Calculated properties

[r2SCAN] orthorhombic Mg4AgGa2 [Cmmm]: plasma frequency = 6.51 eV, rms Fermi velocity = 10.4 ×10⁵ m/s, resistivity times mean free path = 12.6 ×10⁻¹⁶ Ω m², lowest plasma frequency = 5.73 eV, highest plasma frequency = 7.50 eV, resistivity times mean free path along best axis = 10.6 ×10⁻¹⁶ Ω m²
[r2SCAN] Pd2Pt9Sb [P4/mmm]: permittivity at 633 nm (ε1) = -15, permittivity at 633 nm (ε2) = 23
[r2SCAN+rVV10 with HSE06 band edges] NbSe2(0001) on a CsHgF3(110) substrate (remark: this method failed a lab check: a barrier's change between two metals on one substrate): electron barrier = 0.676 eV, hole barrier = 1.66 eV
[r2SCAN] rhombohedral LiCuF2 [R-3m]: mean Bader charge (Li) = 0.92 e, mean Bader charge (Cu) = 0.65 e, mean Bader charge (F) = -0.78 e
[r2SCAN] Ra2Yb(BO3)2 [C2/m]: interband ε2 (0.5 eV) = 0.35, interband ε2 (0.75 eV) = 0.40, interband ε2 (1 eV) = 0.74, interband ε2 (1.25 eV) = 1.1, interband ε2 (1.5 eV) = 1.6, interband ε2 (2 eV) = 1.3
[r2SCAN+rVV10 with HSE06 band edges] monoclinic tritin tetroxide [P21/c], V_O center, site multiplicity 4, Wyckoff letter e, coordinates 0.23 0.68 0.5 (remark: further charges may be stable): unpaired electrons (charge +2) = 0.00, unpaired electrons (charge +1) = 1, unpaired electrons (charge 0) = 0.00, unpaired electrons (charge -1) = 1
[r2SCAN+rVV10] AgMnInTe3 [Cm], at 300 K: lattice thermal conductivity (a) = 1.7 W/(m K), lattice thermal conductivity (b) = 2.0 W/(m K), lattice thermal conductivity (c) = 1.6 W/(m K)
[r2SCAN] monoclinic TlZnAsO4 [P21]: elastic constant (C46) = 1.1 GPa
[r2SCAN] monoclinic CsRbMgPb [P21/m]: energy above hull = 1 meV/atom, cohesive energy = 1.73 eV/atom, density = 4.01 g/cm³, formation energy with spin-orbit coupling = -0.254 eV/atom
[r2SCAN+U] orthorhombic LaPu2F11 [Ibam]: volume = 17.9 Å³ per atom
[PBEsol+SOC] hexagonal MnCoGe [P63/mmc]: density of states within about 0.2 eV of the Fermi level = 0.792 states/eV per atom, largest spin moment on one atom = 2.493 μB, largest orbital moment on one atom, in size = 0.021 μB [observed: ordered moment 2.4 μB (hexagonal Ni2In-type, for Mn, NMR)]
[r2SCAN] monoclinic Cu2HgPbSe2Te2 [C2], keeping the Cu2HgGeSe2Te2 lattice: mean distance to the nearest neighbour = 2.461 Å, mean distance from the Pb site to its 4 nearest neighbours = 2.752 Å
[r2SCAN] tetragonal HfNi12Ga3 [P4/mmm]: site moments (Hf) = -0.04 μB
[PET-MAD-S 1.6 (machine-learned potential)] hexagonal CaAuBi [P63mc], -1.5% (0001) biaxial strain: energy relative to the unstrained cell = 4.837 meV/atom, mean in-plane stress, positive in tension = -2.004 GPa
[r2SCAN+U] monoclinic Ru2VO6 [P21/c]: formation energy = -1.68 eV per atom
[r2SCAN+rVV10] triclinic AuGeF6 [P-1]: mean Bader basin volume (Au) = 18.5 Å³, mean Bader basin volume (Ge) = 5.5 Å³, mean Bader basin volume (F) = 13.1 Å³
[r2SCAN] Rb2ZnO2 [Ibam]: theoretical least direct gap = 2.61 eV
[LAK] B35 iron germanide, +3% (10-10) biaxial strain, out-of-plane dimension fixed: net magnetic moment = 1.26 μB per atom [observed: unstrained FeGe (B20, P213): saturation moment per atom 0.5 μB (bulk, field-saturated helimagnet)]
[r2SCAN] rutile-type PdF2 [P42/mnm], started as rutile: theoretical band gap = 0.00 eV
[r2SCAN+U shifted to the HSE06 gap] hexagonal strontium nickelate [P63mc]: refractive index at long wavelengths = 2.37, electronic permittivity = 5.61, refractive index at 589 nm = 2.55, birefringence at long wavelengths = 0.265, birefringence at 589 nm = 0.316, Abbe number = 9.6
[r2SCAN+U shifted to the HSE06 gap] NaAg2CeBr6 [R3]: refractive index at long wavelengths = 1.88, electronic permittivity = 3.52, refractive index at 589 nm = 1.92, birefringence at long wavelengths = 0.004, birefringence at 589 nm = 0.005, Abbe number = 28
[r2SCAN+U shifted to the HSE06 gap] triclinic NaCuCoF5 [P-1]: onset of direct absorption at 1 per μm = 3.99 eV, theoretical onset above band gap = 0.81 eV, onset of direct absorption at 10 per μm = 4.11 eV, direct absorption at 589 nm = 0.00 per μm, efficiency of an ideal solar cell 0.5 μm thick by direct absorption = 0.0 %
[r2SCAN] monoclinic Pd8ZnP2 [C2/m]: states at the Fermi level per eV per atom of its element (Pd 4d) = 0.23, states at the Fermi level per eV per atom of its element (Zn 3d) = 0.007, states at the Fermi level per eV per atom of its element (P 3p) = 0.36
[HSE06+BSE] orthorhombic magnesium selenate [Pmn21]: binding energy of the lowest direct exciton = 1.660 eV, energy of the lowest bright exciton = 4.460 eV, refractive index at 589 nm with excitons = 1.828